{"formula": "Mg4Sc3S8", "sg": "C2/m", "xc": "DFT (r2SCAN)", "N(EF) [per eV per atom]": 0.19}
{"formula": "cubic Sc4CuAg", "sg": "F-43m, no. 216", "xc": "DFT (r2SCAN)", "Im ε_inter at ħω = 3 eV": 9.3, "Im ε_inter at ħω = 5 eV": 4.9}
{"formula": "orthorhombic EuMgH4", "sg": "Cmc21, no. 36", "xc": "r2SCAN and HSE06", "largest thickness-shear coupling k² [%]": 10.0, "maximum e31,f [C/m2]": 0.85, "highest figure of merit for piezoelectric energy harvesting [GPa]": 7.4}
{"formula": "alpha-AlO(OH)", "case": "600 K", "xc": "DFT (r2SCAN)", "median velocity of phonons carrying heat along the worst-conducting direction [km s⁻¹]": 3.8, "median lifetime of phonons carrying heat along the worst-conducting direction [ps]": 2.8}
{"formula": "Rb6I2Cl3", "sg": "C2/m", "xc": "r2SCAN+rVV10", "distance to the convex hull [meV atom⁻¹]": 48, "cohesive energy Ec [eV per atom]": 2.89, "density [g/cm3]": 2.96, "formation energy per atom including spin-orbit coupling [eV per atom]": -1.814}
{"formula": "tetragonal ScNi2P2", "sg": "I4/mmm, no. 139", "case": "(1 0 0)-oriented surface, slab thickness = 5.6 Å", "xc": "HSE03", "density of states within about 0.2 eV of the Fermi energy [states/eV per atom]": 0.538}
{"formula": "orthorhombic Al5P3S3", "sg": "Pmm2, no. 25", "xc": "DFT (r2SCAN)", "elastic modulus c44 [GPa]": 35.1, "elastic modulus c55 [GPa]": 49.0, "elastic modulus c66 [GPa]": 16.6}
{"formula": "monoclinic Ca2MnAl2Si3O12(OH)", "sg": "P21/m, no. 11", "xc": "r2SCAN+U", "m*_DOS (electrons) [mₑ]": 7.5, "conduction-band effective DOS at 300 K [per cm³]": 5.2e+20, "separation between the lowest conduction band and the next one of the same spin [eV]": 0.10, "hole effective mass [mₑ]": 43, "effective hole mass for density of states calculations [mₑ]": 14, "effective density of states at the valence band edge at 300 K [per cm³]": 1.4e+21}
{"formula": "C12H4N2Se2", "sg": "P-1", "xc": "HSE06+D3(BJ)", "remark": "doubtful: it includes the strain energy of another functional's geometry", "E_f [eV per atom]": 0.3}
{"formula": "cubic Y3Ni6Ge2", "sg": "Im-3m, no. 229", "xc": "DFT (r2SCAN)", "elastic modulus c11 [GPa]": 191, "elastic modulus c12 [GPa]": 87.8, "elastic modulus c44 [GPa]": 82.4}
{"formula": "trigonal Sr3Ca2Mg4", "sg": "P-3m1, no. 164", "xc": "DFT (r2SCAN)", "Sr 4d projected DOS at the Fermi level (states/eV per Sr atom)": 1.31, "Ca 3d projected DOS at the Fermi level (states/eV per Ca atom)": 0.66}
{"formula": "tetragonal Pb2TiZrO6", "sg": "P4mm, no. 99", "xc": "TPSSh", "computed VBM–CBM gap [eV]": 2.5}
{"formula": "rhombohedral Bi3MnSe6", "sg": "R3, no. 146", "xc": "r2SCAN+rVV10", "elastic modulus c15 [GPa]": -3.6}
{"formula": "tetragonal Cu2BeSiTe4", "sg": "I-42m, no. 121", "case": "300 K", "xc": "r2SCAN+rVV10", "lattice thermal conductivity [W/(m K)]": 15, "lattice contribution to thermal conductivity in the isotopically pure limit [W/(m K)]": 15, "κL at 100 nm grain size [W/(m K)]": 6.1, "lattice heat diffusivity [mm²/s]": 9.6, "isochoric volumetric heat capacity [MJ/(m³ K)]": 1.54, "heat-capacity-weighted anharmonic phonon linewidth as a percentage of frequency": 0.86}
{"formula": "AlSb (110) on hexagonal BN (0001)", "xc": "r2SCAN+rVV10", "work of interfacial separation [J/m2]": 0.21, "smallest cross-interface atomic separation [angstrom]": 3.65, "potential step due to the interface dipole [eV]": 0.20}
{"formula": "HfGeO4", "sg": "Cmmm", "case": "+1% biaxial strain in the (001) plane", "xc": "rMS-RPBEl", "E(ε) − E(0) [meV atom⁻¹]": 1.700, "mean in-plane stress σ∥ (positive = tensile) [GPa]": 3.251}
{"formula": "rhombohedral K3GdI3Br3", "sg": "R3, no. 146", "xc": "r2SCAN+U ΔSCF, scaled to measurement", "predicted lowest Ce³⁺ 4f → 5d excitation energy [eV]": 3.42}
{"formula": "monoclinic Na4Ni7(PO4)6", "sg": "Cm, no. 8", "xc": "r2SCAN+U", "mean atomic volume [Å3/atom]": 11, "lab value": "volume = 11.13 Å³/atom (diffraction)"}
{"formula": "monoclinic CuSO4", "sg": "P21/m, no. 11", "xc": "r2SCAN+rVV10", "elastic modulus c11 [GPa]": 88.8, "elastic modulus c12 [GPa]": 24.5, "elastic modulus c13 [GPa]": 7.9, "elastic modulus c22 [GPa]": 58.8, "elastic modulus c23 [GPa]": 11.8, "elastic modulus c33 [GPa]": 37.3}
{"formula": "monoclinic K2PuO2Cl4", "sg": "C2/m, no. 12", "xc": "r2SCAN+rVV10", "electron band mass [mₑ]": 13.00}
{"formula": "tetragonal Ti4TaN4", "sg": "I4/m, no. 87", "xc": "DFT (r2SCAN)", "elastic shear modulus [GPa]": 161, "Young's modulus [GPa]": 402, "transverse contraction ratio": 0.25, "density [g/cm3]": 7.44, "incompressibility K [GPa]": 269, "universal anisotropy index A^U": 0.15}
{"formula": "rhombohedral Co2AgSn4", "sg": "R-3m, no. 166", "case": "(10-11)-oriented surface, slab thickness = 3.6 Å", "xc": "PET-OMat-S (machine-learned potential)", "surface energy per unit area [J/m2]": 0.7}
{"formula": "TmNiAl", "sg": "P-62m", "xc": "DFT (r2SCAN)", "Tm 5d electron count per atom (filled states)": 2.2, "centroid of the occupied Tm 5d PDOS (EF = 0) [eV]": -2.34, "Ni 3d electron count per atom (filled states)": 8.9, "centroid of the occupied Ni 3d PDOS (EF = 0) [eV]": -2.00, "Al 3p electron count per atom (filled states)": 2.3, "centroid of the occupied Al 3p PDOS (EF = 0) [eV]": -2.80}
{"formula": "cubic HfMn4Al", "sg": "F-43m, no. 216", "xc": "DFT (r2SCAN)", "maximum sphere-projected spin moment [μB]": 2.65, "energy by which the best altermagnetic configuration is favored over the best non-altermagnetic one [meV per magnetic atom]": -67}